{"compound": "β-Al1.5Ga0.5O3/β-Al0.25Ga1.75O3 on β-Al1.5Ga0.5O3(010)", "method": "a dielectric-dependent hybrid+SOC", "conduction band offset E_c(β-Al0.25Ga1.75O3) − E_c(β-Al1.5Ga0.5O3) [eV]": -1.337, "calculated bandgap of β-Al1.5Ga0.5O3 [eV]": 7.064, "calculated bandgap of β-Al0.25Ga1.75O3 [eV]": 5.528}
{"compound": "Nb3SBr4Cl3", "space_group": "P3m1, no. 156", "method": "r2SCAN+rVV10", "energy per unit area required to peel a layer from the bulk [meV/Å²]": 16.6, "energy per atom required to isolate a layer from the bulk [meV per atom]": 64, "work function difference ΔΦ between the two faces of the monolayer [eV]": 0.64, "monolayer thickness excluding van der Waals radii [Å]": 3.31, "layer strain upon isolation from the bulk [%]": 0.0}
{"compound": "K2SrSnTe4", "space_group": "I-42m, no. 121", "system": "uniaxial [100] strain of +0.75%", "method": "DFT-PBEsol", "volume per atom [Å^3/atom]": 35.2}
{"compound": "C6H10INO2", "space_group": "P-1", "system": "at 8 GPa", "method": "r2SCAN+rVV10", "volume per atom [Å^3/atom]": 7.6, "experiment": "C6H10INO2 (P-1) at ambient pressure: volume 10.57 Å³/atom (293 K, diffraction)"}
{"compound": "wurtzite InP", "method": "DD-r2SCANH", "calculated largest energy gap near the Fermi level [eV]": 1.649, "calculated energy gap between occupied and unoccupied states [eV]": 1.649, "experiment": "InP (P63mc): band gap 1.42 eV (nanostructure, 300 K, photoluminescence)"}
{"compound": "CsCdIBr2", "space_group": "P4/mmm, no. 123", "system": "temperature: 600, bands: hse06, doping: 21", "method": "Boltzmann transport at a constant relaxation time (r2SCAN's bands fitted to HSE06's, with spin-orbit coupling)", "p-type PF_max (600 K, τ = 10 fs) [μW/(cm K²)]": 31.1, "maximum p-type power factor along the best axis at 600 K (τ = 10 fs) [μW/(cm K²)]": 59.8, "p-type power factor anisotropy at 600 K (best-axis peak over worst-axis value at the same doping)": 3.5}
{"compound": "BaAu2Zn6", "space_group": "P4/mmm, no. 123", "method": "DFT-r2SCAN", "Re(ε) at 633 nm": -19, "imaginary part of the dielectric constant at a wavelength of 633 nm": 22}
{"compound": "SnS2", "space_group": "Fd-3m", "system": "S on Sn's site, in the growth that favours it most", "method": "r2SCAN with HSE06 band edges", "defect formation energy at the valence band maximum (q = 0) [eV]": 1.97}
{"compound": "RhNiSi3Ge", "space_group": "P21/m, no. 11", "method": "DFT-HSE06", "calculated bandgap energy [eV]": 0.00}
{"compound": "Nb4Cr2Ge3C3", "space_group": "C2/c", "method": "DFT-r2SCAN", "maximum local spin magnetic moment μ_spin within a sphere [μ_B]": 1.89, "energy of the lowest competing magnetic order relative to the lowest altermagnetic order [meV per magnetic atom]": -96}
{"compound": "AlAs3O9", "space_group": "Cc, no. 9", "method": "DFT-r2SCAN", "conduction-band Fröhlich electron–phonon coupling constant": 1.92, "polaron binding energy E_pol (electron) [meV]": 147, "polaron-renormalized electron effective mass [m_0]": 0.77, "mean energy of the longitudinal polar phonons [meV]": 75}
{"compound": "Ru (0001) coating on LaPO4 (001)", "method": "r2SCAN+rVV10 with HSE06 band edges", "electron injection barrier [eV]": 3.22}
{"compound": "Sr2PdCu", "space_group": "P21/m, no. 11", "method": "DFT-r2SCAN", "elastic constant C11 [GPa]": 50.2, "elastic constant C12 [GPa]": 27.9, "elastic constant C13 [GPa]": 19.7, "elastic constant C22 [GPa]": 62.6, "elastic constant C23 [GPa]": 26.7, "elastic constant C33 [GPa]": 59.3}
{"compound": "LaMgAl11O19", "space_group": "P63mc, no. 186", "method": "DFT-r2SCAN", "La 5d PDOS per atom integrated over occupied states": 1.1, "DOS-weighted average of E − E_VBM over occupied La 5d states [eV]": -2.30, "La 4f PDOS per atom integrated over occupied states": 0.2, "DOS-weighted average of E − E_VBM over occupied La 4f states [eV]": -1.35, "Al 3p PDOS per atom integrated over occupied states": 0.7, "DOS-weighted average of E − E_VBM over occupied Al 3p states [eV]": -3.66}
{"compound": "Li2Ca2BiSb", "space_group": "P-6m2, no. 187", "method": "r2SCAN shifted to the HSE06 gap+SOC", "calculated onset–gap separation (E_onset − E_gap) [eV]": 0.86, "absorption threshold for vertical transitions at α = 10 μm⁻¹ [eV]": 2.14, "direct absorption coefficient at 589 nm [per μm]": 9.3, "limiting efficiency of a 0.5-micrometre-thick solar cell based on the direct absorption spectrum [%]": 6.7}
{"compound": "AgInSiSe4", "space_group": "I-4, no. 82", "system": "calculated at 300 K", "method": "r2SCAN+rVV10", "κ_ph [W m⁻¹ K⁻¹]": 1.5, "phonon thermal conductivity of the isotopically pure crystal [W m⁻¹ K⁻¹]": 1.5, "lattice thermal conductivity κ_L for 100 nm grains [W m⁻¹ K⁻¹]": 0.95, "lattice thermal diffusivity α_L [mm²/s]": 1.0, "C_V [MJ/(m³ K)]": 1.44, "C_v-weighted anharmonic phonon linewidth as % of frequency": 2.7}
{"compound": "ordered MgAs0.5P3.5", "space_group": "P1, no. 1", "system": "uniaxial [001] strain of -2%", "method": "DFT-r2SCAN", "volume per atom [Å^3/atom]": 19.9}
{"compound": "AmCl4", "space_group": "P-1, no. 2", "method": "r2SCAN+rVV10", "calculated bandgap energy [eV]": 0.37}
{"compound": "PbTe", "space_group": "Cmcm, no. 63", "method": "HSE06 with spin-orbit coupling", "E_g,dir − E_g (HSE06+SOC) [eV]": 0.46, "HSE06 band gap reduction due to spin-orbit coupling [eV]": 0.82}
{"compound": "ordered Zr0.8Ti0.2Ru", "space_group": "P4/mmm, no. 123", "method": "DFT-r2SCAN", "modulus of elasticity in shear [GPa]": 90.4, "Young's modulus [GPa]": 235, "Poisson coefficient": 0.30, "theoretical density [g/cm3]": 9.11, "bulk modulus under hydrostatic loading [GPa]": 198, "elastic anisotropy index Aᵁ": 0.47}
{"compound": "NaGdS2", "space_group": "R-3m, no. 166", "method": "DFT-r2SCAN", "K_0 [GPa]": 48}
{"compound": "IrPd7", "space_group": "Fm-3m, no. 225", "method": "SevenNet-l3i5 (machine-learned potential)", "K_0 [GPa]": 188}
{"compound": "SiC", "space_group": "P3m1", "system": "-1.5% uniaxial strain along [11-20]", "method": "non-SCC DFTB (tight binding)", "volume per atom [Å^3/atom]": 10.4, "experiment": "unstrained SiC (R3m): volume 10.36 Å³/atom (diffraction)"}
{"compound": "Hf6Rh5Ir", "space_group": "Immm, no. 71", "method": "DFT-r2SCAN", "imaginary part of the dielectric constant due to interband transitions at 0.5 eV": 95, "imaginary part of the dielectric constant due to interband transitions at 0.75 eV": 37, "imaginary part of the dielectric constant due to interband transitions at 1 eV": 19, "imaginary part of the dielectric constant due to interband transitions at 1.25 eV": 15, "imaginary part of the dielectric constant due to interband transitions at 1.5 eV": 13, "imaginary part of the dielectric constant due to interband transitions at 2 eV": 6.9}